First-principles data

r2SCAN meta-GGA run on Y2Co3Ge4 [Cmce] finished: electrons per atom (filled shells, Ge 4p) = 2.9, band centre from the Fermi level (filled shells, Ge 4p) = -3.35 eV
r2SCAN meta-GGA run on SrGeO3 [Pm-3m] finished: electronic permittivity = 4.28, ionic permittivity = 16.1, refractive index = 2.07, birefringence = 0.000, reflectance below the gap = 0.121, electronic polarisability = 6.86 Å³ per formula unit
r2SCAN+U run on Ra3CoNb2O9 [P-3m1] finished: net magnetic moment = 0.0 μB/atom
DFT (PBEsol) run on MgMnSe2 [P4/mmm], 3 + 3 superlattice (remark: not the ground state) finished: density of states within about 0.4 eV of the Fermi level = 0.255 states/eV per atom, spin polarisation near the Fermi level = 2.12 %, largest spin moment on one atom = 4.348 μB
r2SCAN meta-GGA run on Ca2SnO4 [Pbam] finished: formation energy = -2.7 eV/atom
r2SCAN+rVV10 with HSE06 band edges run on RbSb2 [C2/m], N_Sb center, Wyckoff 4i, at 0.1 0 0.61 in direct coordinates (remark: further charges may be stable) finished: transition level above valence band (0/-2) = 0.85 eV, transition level below conduction band (0/-2) = 0.03 eV
r2SCAN meta-GGA run on Sc2Ni6Ga [C2/m] finished: elastic constant (C46) = -5.4 GPa
r2SCAN meta-GGA run on Sc6NiPt5 [Cmmm] finished: interband ε2 (3 eV) = 4.2, interband ε2 (5 eV) = 18
r2SCAN meta-GGA run on Mg2Co5GeB2 [P4/mbm] finished: computed band gap = 0.0 eV
r2SCAN meta-GGA run on Sc3S4 [I4/mmm] finished: formation energy = -2.2 eV/atom
DFT-LDA run on TiN (remark: without LO-TO splitting) finished: highest zone-center phonon frequency = 553 cm-1
HSE06 hybrid DFT run on InRhTeO6 [P-31c] finished: computed band gap = 2.3 eV
r2SCAN meta-GGA run on Ca2CoPdN [P4/mmm] finished: field gradient Vzz (Ca) = -4.30 ×10²¹ V/m², field gradient's asymmetry (Ca) = 0.30, quadrupole coupling size (Ca) = 4.24 MHz, highest NQR line (Ca) = 0.901 MHz, field gradient Vzz (Co) = -0.31 ×10²¹ V/m², field gradient's asymmetry (Co) = 0.19
r2SCAN meta-GGA run on TaNbRhAu [P4mm] finished: interband ε2 (0.5 eV) = 47, interband ε2 (0.75 eV) = 42, interband ε2 (1 eV) = 38, interband ε2 (1.25 eV) = 32, interband ε2 (1.5 eV) = 23, interband ε2 (2 eV) = 24
r2SCAN meta-GGA run on CePt3B [P4mm] finished: bulk modulus = 177 GPa; vs experimental value: bulk modulus = 155 GPa (synchrotron powder XRD in a diamond anvil cell with He)
HSE06 + spin-orbit coupling run on CsYZnSe3 [Cmcm], electrons finished: highest power factor over relaxation time (300 K) = 7.1 ×10¹⁰ W/(m K² s), highest power factor over relaxation time (600 K) = 17 ×10¹⁰ W/(m K² s), highest power factor over relaxation time (900 K) = 29 ×10¹⁰ W/(m K² s)